| formula | symmetry | case | theory | result | measured |
|---|---|---|---|---|---|
| HfLi2Sr2Se5 | C2/m | - | DFT-r2SCAN | formation energy -1.83 eV per atom | - |
| Sc2V2O7 | C2/m | (010) surface, 8.9 Å film | r2SCAN+D3(BJ) | net magnetic moment 0.18 μB per atom | - |
| AlAu4 | P2_13 | - | DFT-r2SCAN | plasma frequency 3.67 eV; rms Fermi velocity 5.33 ×10⁵ m/s; resistivity times mean free path 21.6 ×10⁻¹⁶ Ω m² | - |
| ZrSrGe2O7 | C2 | - | DFT-r2SCAN | calculated least direct gap 4.67 eV | - |
| Mg2Ag2TeO6 | C2/m | calculated at 300 K | DFT-r2SCAN | frequency below which heat is carried in 100 nm grains (50%) 103 cm-1; frequency below which heat is carried in 100 nm grains (90%) 233 cm-1 | - |
| NiPr2 | C2/m | - | DFT-r2SCAN | density 6.92 g/cm³; energy above competing phases 8 meV/atom; states at Fermi level 0.86 per eV per atom | - |
| BiSeI | P2_1/m | - | DFT-HSE06 | calculated band gap 1.89 eV | BiSeI (Pnma): band gap 1.29 eV (powder, diffuse reflectance) |
| NaBiCu2F8 | I422 | double counting: following, bands: r2scan, kelvin: 600 | r2SCAN+DMFT at 600 K | magnetic ions' share of the states at the poorer edge of the gap by DMFT, taken as 0 if there is no gap or a wide band sets it 58 % | - |